formula, symmetry, case, method, remark, result, measured
Mn2MgAs2, P-3m1, -, r2SCAN meta-GGA, -, volume 20 Å³ per atom, -
AuLi3, Fm-3m, -, DFT (PBEsol), -, density of states within about 0.2 eV of the Fermi level 0.332 states/eV per atom; mean Fermi velocity 7.100 10⁵ m/s; shear modulus (Hill average) 10.93 GPa; Young's modulus (Hill average) 29.88 GPa; elastic constant C11 39.77 GPa; elastic constant C12 36.40 GPa, -
CoCl2·2H2O, I-4m2, -, r2SCAN meta-GGA, -, magnetic moment 0.0 μB per atom, "CoH4(ClO)2 (C2/m): saturation moment per atom 0.3333 μB (in a saturating field, 4 K, magnetization)"
Cr3MnB2, Fmm2, -, r2SCAN meta-GGA, -, magnetic moment 0.3 μB per atom, -
zinc blende BP, -, -, GW (G₀W₀@PBE), -, calculated band gap 1.9 eV, "band gap 2.0 eV (adamantine, 300 K)"
HfPbO2S, P4/mmm, at 5 GPa, TASK, -, calculated smallest direct gap 2.383 eV, -
SrRbAs, P4/nmm, start: HSE06, derived from G₀W₀@HSE06, -, widening of HSE06's gap by G0W0 0.62 eV, -
CsAsS2O8, P1, -, DD-RSH-CAM with spin-orbit coupling, -, calculated excess of the least direct gap over the band gap by DD-RSH-CAM 0.04 eV, -
SnAuBaLiAs, P4/nmm, -, DFT (PBEsol), -, resistivity at 300 K of a square wire 8 nm wide 46.1 μΩ cm, -
Al2Co, I4/mmm, -, r2SCAN meta-GGA, -, calculated band gap 0.0 eV, -
InAg2Au, P3m1, -, r2SCAN meta-GGA, -, "density of states within about 0.2 eV of the Fermi level 0.220 states/eV per atom; mean Fermi velocity 11.53 10⁵ m/s; Drude plasma energy (mean over directions) 6.928 eV; Drude plasma energy (in the basal plane) 6.656 eV; Drude plasma energy (along c) 7.442 eV; resistivity times mean free path, ρλ (mean over directions) 13.00 10⁻¹⁶ Ω m²", -
KO3Cl phase II, -, -, PBE+D3(BJ), -, volume 17 Å³ per atom, KO3Cl (P21/m): volume 17.05 Å³/atom (diffraction)
Bi5TiAc3, P6_3/mcm, -, r2SCAN+rVV10, -, formation energy -0.9 eV per atom, -
Rh3ZrB(210) slab, Pm-3m, -, r2SCAN+rVV10, -, surface energy 2.6 J/m², -
Tl, Im-3m, -, r2SCAN meta-GGA, -, volume 30 Å³ per atom, volume 29.25 Å³/atom (diffraction)
InLuF6, Fm-3m, "gap: HSE06, wavelength: 300, thickness: 500", r2SCAN with independent particles and HSE06's gap, -, spread of the onset of absorption between polarisations 0.00 eV; absorption coefficient at 300 nm 0.00 per μm; electronic permittivity by independent particles 1.90; Abbe number 99.8, -
OsLiO4, C2/m, -, r2SCAN+rVV10, -, magnetic moment 0.0 μB per atom, -
SnSi2Ge3, I-4m2, under +1% of biaxial strain in the (001) plane, DFT (PBEsol), -, calculated gap between filled and empty levels 0.101 eV, -
Al12Ni(107) slab, I4/mmm, no spin, r2SCAN meta-GGA, -, work function 4.2 eV, -
W3Nb2, R-3m, -, r2SCAN meta-GGA, -, lowest optical phonon at the zone centre (negative if imaginary) 154.3 cm⁻¹, -
γ-AlTi, P4/mmm, at 20 GPa, DFT-LDA, -, lowest optical phonon at the zone centre (negative if imaginary) 321.2 cm⁻¹, -
TaSn2S2, R3m, "wavelength: 633, thickness: 10", DFT (PBE), -, least plasma energy over polarisations 3.94 eV; reflectance at 633 nm 61 %; plasmonic quality −ε1/ε2 at 633 nm 0.56; lightness L* 80; redness a* 5; yellowness b* 5, -
Ac2NiVO6, C2/m, -, r2SCAN+U, -, formation energy -3.0 eV per atom, -
rock salt CaO, -, at 8 GPa, PBE0@PBE, -, calculated band gap 6.3 eV, "CaO (Fm-3m) at ambient pressure: band gap 6.9 eV (direct, optical)"
L21 InAg2Dy, -, -, DFT (PBE), -, bulk modulus 78 GPa, -
alpha-LiIO3, -, +1% biaxial strain in the (0001) plane, DFT (PBE), -, static dielectric constant 8, unstrained LiIO3 (P63): static permittivity 6.6 (for longitudinal-wave transducer element)
NbHfC2, P-6m2, -, PET-OMAD-S (machine-learned potential), -, volume 12 Å³ per atom, -
Pd3Ag, Pm-3m, -, PET-OMAD-S (machine-learned potential), -, bulk modulus 158 GPa, -
fcc Ca, Fm-3m, +2% biaxial strain in the (111) plane, DFT (PBEsol), -, lattice constant a 5.508 Å; density 1.594 g/cm³; mean distance to the nearest neighbour 3.854 Å; shortest distance from Ca to its first shell of neighbours 3.854 Å; longest distance from Ca to its first shell of neighbours 3.935 Å; strain normal to the (111) plane -1.152 %, "unstrained Ca (fcc, Fm-3m): a = 5.59 Å (298 K); unstrained Ca (α fcc, Fm-3m): density 1550 kg/m³, or 1.55 g/cm³ (298 K)"
LaBaNaI6, P3, -, r2SCAN+rVV10, -, density 5.15 g/cm³, -
Sr3P4, Fdd2, -, HSE06 hybrid DFT, -, calculated band gap 1.5 eV, -
SnNiCe, Pnma, -, r2SCAN meta-GGA, the magnetic order is undecided, largest atomic moment 0.87 μB; magnetisation 0.00 T; size of the spin polarisation at Fermi level 0.0 %; lead of parallel spins over the best other order -3 meV per magnetic atom, -